| Compound | Symmetry | System | Theory | Remark | Top optical phonon [cm-1] | expt. |
|---|---|---|---|---|---|---|
| triclinic Al(SCN)S | P1̄, no. 2 | - | r²SCAN+rVV10 | without LO-TO splitting | 2189 | - |
| L12 AuCu₃ | - | - | PBEsol | without LO-TO splitting | 227 | - |
| tetragonal lithium zinc thiophosphate | I4̄, no. 82 | under 3 GPa | PBEsol | without LO-TO splitting | 560 | - |
| cubic lithium sulfide | - | - | PBEsol | without LO-TO splitting | 385 | highest zone-centre phonon 373 cm⁻¹ (powder, Raman spectroscopy) |
| 3R-LaCuO₂ | - | - | PBEsol | without LO-TO splitting | 648 | highest zone-centre phonon 652 cm⁻¹ (3-layer polytype, powder, Raman) |
| alpha-bismuth tetratitanate | - | - | HSE06 | without LO-TO splitting | 908 | - |
| cubic yttrium phosphide | Fm3̄m, no. 225 | - | AM05 | without LO-TO splitting | 257 | - |
| cubic gallium arsenide | - | uniaxial [110] strain of -1.2% | bond-order (force field) | without LO-TO splitting | 308 | unstrained GaAs (F-43m): highest zone-centre phonon 268.2 cm⁻¹ (far-infrared ellipsometry) |
| α-Ta2C | P-3m1 | at 6 GPa | LDA | without LO-TO splitting | 693 | - |
| trigonal Tl₂PdAs₂Se₆ | P3̄, no. 147 | - | r²SCAN+rVV10 | without LO-TO splitting | 272 | - |
| NaTlO2 | R-3m | - | PBEsol | without LO-TO splitting | 421 | - |
| tetragonal Nb₂RuCu | I4/mmm, no. 139 | - | PBEsol | without LO-TO splitting | 253 | - |
| B2 MgAg | - | under 15 GPa | PBE+D4 | without LO-TO splitting | 272 | - |
| silver subfluoride (Ag₂F) | - | +2% [11̄00] uniaxial strain, lateral dimensions fixed | r2SCAN | without LO-TO splitting | 249 | - |
| monoclinic sodium hexafluorohafnate | P2₁/c, no. 14 | - | r2SCAN | without LO-TO splitting | 575 | - |
| BeBrCl | Pmm2 | - | r²SCAN+rVV10 | without LO-TO splitting | 615 | - |
| Mo3Ir | Pm-3n | - | r2SCAN | without LO-TO splitting | 270 | - |
| tetragonal TaHfC₂ | P4/mmm, no. 123 | - | PET-OMAD-S (machine-learned potential) | without LO-TO splitting | 633 | - |
| BN | F-43m | -2% biaxial strain in the (110) plane | PBEsol | without LO-TO splitting | 1122 | unstrained BN (zinc blende, F-43m): highest zone-centre phonon 1055 cm⁻¹ (UV Raman) |
| AlB2-type NbB2 | P6/mmm | +2% uniaxial strain along [11-20], other dimensions held | PBEsol | without LO-TO splitting | 794 | - |
| marcasite-type iron diselenide | Pnnm, no. 58 | - | PBEsol | without LO-TO splitting | 327 | - |
| rhombohedral ordered Mg₀.₅Zn₀.₅O | R3̄m, no. 166 | (112̄0) plane strained biaxially by +0.75% | PBEsol | without LO-TO splitting | 528 | - |
| tetragonal PbZnS₂ | P4̄m2, no. 115 | - | PBE | without LO-TO splitting | 274 | - |
| wurtzite zinc sulphide | P6₃mc, no. 186 | - | PET-OMAD-S (machine-learned potential) | without LO-TO splitting | 337 | ZnS (F-43m): highest zone-centre phonon 278 cm⁻¹ (at 16 K, by Raman scattering) |